Laboratory data

composition & method & unit cell volume \\
\hline
Rb6U3Sb2P8S32 (R-3c, hexagonal axes, 306 atoms per cell, 296 K, diffraction) & experiment & 8639 Å³, or 28.23 Å³ per atom \\
Ba2YReO6 (Fm-3m, Z = 4) & experiment & 586.8 Å³, or 14.67 Å³ per atom \\
BaFe2S2O (Pmmn, Z = 2, 293 K, neutron powder diffraction) & experiment & 248.2 Å³, or 20.69 Å³ per atom \\
BHBrN (Pnma, 48 atoms per cell, 123 K, diffraction) & experiment & 794.9 Å³, or 16.56 Å³ per atom \\
NiAs (nickeline, P63/mmc, Z = 2) & experiment & 57 Å³, or 14.25 Å³ per atom \\
NaVSe2 (type II, NaCrS2 type, R-3m, hexagonal axes, 12 atoms per cell, 300 K, X-ray diffraction) & experiment & 249.3 Å³, or 20.78 Å³ per atom \\
C8H8N2O3 (P-1, 42 atoms per cell, 130 K, diffraction) & experiment & 400.4 Å³, or 9.53 Å³ per atom \\
ZrOs2 (C14, P63/mmc, Z = 4) & experiment & 199.7 Å³, or 16.65 Å³ per atom \\
TbPo (Fm-3m, 8 atoms per cell, X-ray diffraction) & experiment & 244.6 Å³, or 30.58 Å³ per atom \\
SrO (cubic, Fm-3m, 8 atoms per cell) & experiment & 137.4 Å³, or 17.17 Å³ per atom \\
Rb2LiFeF6 (12L elpasolite, Cs2NaCrF6 type, R-3m, hexagonal axes, Z = 6) & experiment & 862 Å³, or 14.37 Å³ per atom \\
TmCuB5O10 (Iba2, Z = 4, diffraction) & experiment & 665.2 Å³, or 9.78 Å³ per atom \\